Computed values

Th$_2$Fe$_{15}$Be$_2$ (R$\bar{3}$m, rhombohedral); the learned potential PET-OMATPES, at its own relaxed structure and not DFT's; V$_0$ (MLIP-relaxed structure) 13.85 Å³/atom; MLIP formation energy (MLIP-relaxed structures) 0.068 eV atom⁻¹; MLIP energy above competing phases (MLIP-relaxed structures) 104 meV per atom
Nb$_5$Au$_2$Cd (P4/mmm, tetragonal); the learned potential PET-MAD, at its own relaxed structure and not DFT's; V$_0$ (MLIP-relaxed structure) 18.23 Å³/atom; MLIP formation energy (MLIP-relaxed structures) -0.107 eV atom⁻¹; MLIP energy above competing phases (MLIP-relaxed structures) 21 meV per atom
Sr$_3$CoO$_4$Cl$_2$ (R3, rhombohedral); the learned potential PET-OMATPES, at its own relaxed structure and not DFT's; V$_0$ (MLIP-relaxed structure) 18.93 Å³/atom; MLIP formation energy (MLIP-relaxed structures) -2.344 eV atom⁻¹; MLIP energy above competing phases (MLIP-relaxed structures) 123 meV per atom
LuSb₂S₄I (P2₁/m, no. 11); the learned potential PET-MAD, at its own relaxed structure and not DFT's; V$_0$ (MLIP-relaxed structure) 28.28 Å³/atom; MLIP formation energy (MLIP-relaxed structures) -0.935 eV atom⁻¹; MLIP energy above competing phases (MLIP-relaxed structures) 23 meV per atom
CsNaZrTe3 (P21/m); the learned potential PET-MAD, at its own relaxed structure and not DFT's; V$_0$ (MLIP-relaxed structure) 39.75 Å³/atom; MLIP formation energy (MLIP-relaxed structures) -1.210 eV atom⁻¹; MLIP energy above competing phases (MLIP-relaxed structures) 23 meV per atom
fluorite-type RhH$_2$; the learned potential PET-MAD, at its own relaxed structure and not DFT's; V$_0$ (MLIP-relaxed structure) 6.76 Å³/atom; MLIP formation energy (MLIP-relaxed structures) 0.053 eV atom⁻¹; MLIP energy above competing phases (MLIP-relaxed structures) 53 meV per atom
KBa$_2$CrTe$_5$ (Amm2, orthorhombic); the learned potential PET-OMATPES, at its own relaxed structure and not DFT's; V$_0$ (MLIP-relaxed structure) 34.75 Å³/atom; MLIP formation energy (MLIP-relaxed structures) -1.346 eV atom⁻¹; MLIP energy above competing phases (MLIP-relaxed structures) 47 meV per atom
K4V5O14 (C2); the learned potential PET-OMATPES, at its own relaxed structure and not DFT's; V$_0$ (MLIP-relaxed structure) 16.96 Å³/atom; MLIP formation energy (MLIP-relaxed structures) -2.457 eV atom⁻¹; MLIP energy above competing phases (MLIP-relaxed structures) 62 meV per atom
BaHfSiO5 (C2/c); the learned potential PET-MAD, at its own relaxed structure and not DFT's; V$_0$ (MLIP-relaxed structure) 14.22 Å³/atom; MLIP formation energy (MLIP-relaxed structures) -3.426 eV atom⁻¹; MLIP energy above competing phases (MLIP-relaxed structures) 40 meV per atom
Tm2Rh3Cu (R-3m); the learned potential PET-OMat, at its own relaxed structure and not DFT's; V$_0$ (MLIP-relaxed structure) 17.13 Å³/atom; MLIP formation energy (MLIP-relaxed structures) -0.667 eV atom⁻¹; MLIP energy above competing phases (MLIP-relaxed structures) 27 meV per atom
TiRuP$_2$ (P2$_1$/m, monoclinic); the learned potential PET-MAD, at its own relaxed structure and not DFT's; V$_0$ (MLIP-relaxed structure) 14.71 Å³/atom; MLIP formation energy (MLIP-relaxed structures) -0.905 eV atom⁻¹; MLIP energy above competing phases (MLIP-relaxed structures) 108 meV per atom
Li2GaBO4 (I-4); the learned potential PET-MAD, at its own relaxed structure and not DFT's; V$_0$ (MLIP-relaxed structure) 8.88 Å³/atom; MLIP formation energy (MLIP-relaxed structures) -2.369 eV atom⁻¹; MLIP energy above competing phases (MLIP-relaxed structures) 29 meV per atom
TlCrF$_4$ (C2/c, monoclinic); the learned potential PET-OMATPES, at its own relaxed structure and not DFT's; V$_0$ (MLIP-relaxed structure) 17.20 Å³/atom; MLIP formation energy (MLIP-relaxed structures) -2.738 eV atom⁻¹; MLIP energy above competing phases (MLIP-relaxed structures) 49 meV per atom
Sn$_2$SbI$_2$ (P$\bar{3}$m1, trigonal); the learned potential PET-MAD, at its own relaxed structure and not DFT's; V$_0$ (MLIP-relaxed structure) 36.50 Å³/atom; MLIP formation energy (MLIP-relaxed structures) -0.225 eV atom⁻¹; MLIP energy above competing phases (MLIP-relaxed structures) 94 meV per atom
Li6Cu2MgO6 (C2/m); the learned potential PET-MAD, at its own relaxed structure and not DFT's; V$_0$ (MLIP-relaxed structure) 9.83 Å³/atom; MLIP formation energy (MLIP-relaxed structures) -1.744 eV atom⁻¹; MLIP energy above competing phases (MLIP-relaxed structures) 79 meV per atom
Gd$_3$PdAl$_5$ (P$\bar{6}$2m, hexagonal); the learned potential PET-OMATPES, at its own relaxed structure and not DFT's; V$_0$ (MLIP-relaxed structure) 20.95 Å³/atom; MLIP formation energy (MLIP-relaxed structures) -0.644 eV atom⁻¹; MLIP energy above competing phases (MLIP-relaxed structures) 33 meV per atom
Na$_2$Sr$_2$FeO$_2$S$_2$ (I4/mmm, tetragonal); the learned potential PET-OMATPES, at its own relaxed structure and not DFT's; V$_0$ (MLIP-relaxed structure) 18.26 Å³/atom; MLIP formation energy (MLIP-relaxed structures) -1.853 eV atom⁻¹; MLIP energy above competing phases (MLIP-relaxed structures) 118 meV per atom
TiNiBe (P$\bar{6}$2m, hexagonal); the learned potential PET-OMATPES, at its own relaxed structure and not DFT's; V$_0$ (MLIP-relaxed structure) 11.76 Å³/atom; MLIP formation energy (MLIP-relaxed structures) -0.331 eV atom⁻¹; MLIP energy above competing phases (MLIP-relaxed structures) 77 meV per atom
ZrVF$_6$ (Fm$\bar{3}$m, cubic); the learned potential PET-OMATPES, at its own relaxed structure and not DFT's; V$_0$ (MLIP-relaxed structure) 16.83 Å³/atom; MLIP formation energy (MLIP-relaxed structures) -3.670 eV atom⁻¹; MLIP energy above competing phases (MLIP-relaxed structures) 6 meV per atom [experimental value: volume 16.74 Å³/atom (diffraction)]
CsHgFeF$_6$ (F$\bar{4}$3m, cubic); the learned potential PET-OMATPES, at its own relaxed structure and not DFT's; V$_0$ (MLIP-relaxed structure) 17.42 Å³/atom; MLIP formation energy (MLIP-relaxed structures) -2.353 eV atom⁻¹; MLIP energy above competing phases (MLIP-relaxed structures) 61 meV per atom
K$_3$PtBe$_2$As$_3$ (P$\bar{6}$2m, hexagonal); the learned potential PET-MAD, at its own relaxed structure and not DFT's; V$_0$ (MLIP-relaxed structure) 23.79 Å³/atom; MLIP formation energy (MLIP-relaxed structures) -0.450 eV atom⁻¹; MLIP energy above competing phases (MLIP-relaxed structures) 175 meV per atom
CaZnGaN (P4/nmm); the learned potential PET-MAD, at its own relaxed structure and not DFT's; V$_0$ (MLIP-relaxed structure) 16.35 Å³/atom; MLIP formation energy (MLIP-relaxed structures) -0.574 eV atom⁻¹; MLIP energy above competing phases (MLIP-relaxed structures) 93 meV per atom
RbCd2As4 (I4/mmm); the learned potential PET-MAD, at its own relaxed structure and not DFT's; V$_0$ (MLIP-relaxed structure) 29.25 Å³/atom; MLIP formation energy (MLIP-relaxed structures) -0.175 eV atom⁻¹; MLIP energy above competing phases (MLIP-relaxed structures) 147 meV per atom
Ti3OH (R3m); the learned potential PET-MAD, at its own relaxed structure and not DFT's; V$_0$ (MLIP-relaxed structure) 11.23 Å³/atom; MLIP formation energy (MLIP-relaxed structures) -1.283 eV atom⁻¹; MLIP energy above competing phases (MLIP-relaxed structures) 98 meV per atom
Li3Be2Rh2F13 (P3); the learned potential PET-MAD, at its own relaxed structure and not DFT's; V$_0$ (MLIP-relaxed structure) 11.87 Å³/atom; MLIP formation energy (MLIP-relaxed structures) -2.674 eV atom⁻¹; MLIP energy above competing phases (MLIP-relaxed structures) 71 meV per atom
Na4Zn3Ge2P3 (P3m1); the learned potential PET-MAD, at its own relaxed structure and not DFT's; V$_0$ (MLIP-relaxed structure) 20.64 Å³/atom; MLIP formation energy (MLIP-relaxed structures) -0.437 eV atom⁻¹; MLIP energy above competing phases (MLIP-relaxed structures) 14 meV per atom
GdN$_3$H$_6$ (R$\bar{3}$c, rhombohedral); the learned potential PET-OMATPES, at its own relaxed structure and not DFT's; V$_0$ (MLIP-relaxed structure) 9.23 Å³/atom; MLIP formation energy (MLIP-relaxed structures) -0.631 eV atom⁻¹; MLIP energy above competing phases (MLIP-relaxed structures) -5 meV per atom
RbLaTi2O6 (R3m); the learned potential PET-MAD, at its own relaxed structure and not DFT's; V$_0$ (MLIP-relaxed structure) 12.32 Å³/atom; MLIP formation energy (MLIP-relaxed structures) -3.263 eV atom⁻¹; MLIP energy above competing phases (MLIP-relaxed structures) 64 meV per atom
Pa$_2$NiZn$_4$Sb$_2$ (I4/mmm, tetragonal); the learned potential PET-OMATPES, at its own relaxed structure and not DFT's; V$_0$ (MLIP-relaxed structure) 20.73 Å³/atom; MLIP formation energy (MLIP-relaxed structures) -0.318 eV atom⁻¹; MLIP energy above competing phases (MLIP-relaxed structures) 117 meV per atom
Tc$_8$GaN (P$\bar{6}$m2, hexagonal); the learned potential PET-MAD, at its own relaxed structure and not DFT's; V$_0$ (MLIP-relaxed structure) 13.46 Å³/atom; MLIP formation energy (MLIP-relaxed structures) -0.055 eV atom⁻¹; MLIP energy above competing phases (MLIP-relaxed structures) 98 meV per atom
BeInN (P4/nmm, tetragonal); the learned potential PET-MAD, at its own relaxed structure and not DFT's; V$_0$ (MLIP-relaxed structure) 14.38 Å³/atom; MLIP formation energy (MLIP-relaxed structures) -0.506 eV atom⁻¹; MLIP energy above competing phases (MLIP-relaxed structures) 191 meV per atom
ThBi$_2$Te (Cmcm, orthorhombic); the learned potential PET-MAD, at its own relaxed structure and not DFT's; V$_0$ (MLIP-relaxed structure) 32.84 Å³/atom; MLIP formation energy (MLIP-relaxed structures) -0.780 eV atom⁻¹; MLIP energy above competing phases (MLIP-relaxed structures) 49 meV per atom